Simulation summary

DFT (r2SCAN) predicts that SrZrN2 (P6_3/mmc, No. 194) has a static permittivity of 90.

r2SCAN+rVV10 gives CsRbSnF4 (Pnma) an energy of formation of -2.8 eV per atom.

DFT (r2SCAN) gives ZrRuSb (F-43m, No. 216) a net moment of 0.0 μB per atom.

DFT (PBE) predicts that α-tantalum hemicarbide has an energy of formation of -0.6 eV per atom. As measured, it has a formation enthalpy of -210 kJ/mol (298.15 K).

r2SCAN+rVV10 gives Ti2SnGeO6 (R3) a volume of 14 Å³ per atom.

DFT (PBEsol) gives ordered Ta0.5Nb0.5C (P-4m2, No. 115) a density of states within about 0.2 eV of the Fermi level of 0.420 states/eV per atom, a mean Fermi velocity of 6.055 10⁵ m/s, a shear modulus (Hill average) of 75.30 GPa, a Young's modulus (Hill average) of 203.5 GPa, an elastic constant C11 of 333.5 GPa and an elastic constant C12 of 168.9 GPa.

r2SCAN+U fit to orders gives rhombohedral lanthanum nickel manganite (R-3, No. 148) a magnon bandwidth by the fit to orders of 184 meV, a Curie-Weiss temperature by the fit to orders of 340 K and a spin-wave stiffness by the fit to orders of 152 meV Å². In the lab, La2NiMnO6 (double perovskite) shows a Curie-Weiss temperature of 274 K (ceramic, Curie-Weiss fit).

B3LYP gives magnesia (Fm-3m, No. 225) (under 3 GPa) a calculated smallest direct gap of 7.139 eV. Experimentally, MgO (Fm-3m) at ambient pressure has a band gap of 7.8 eV.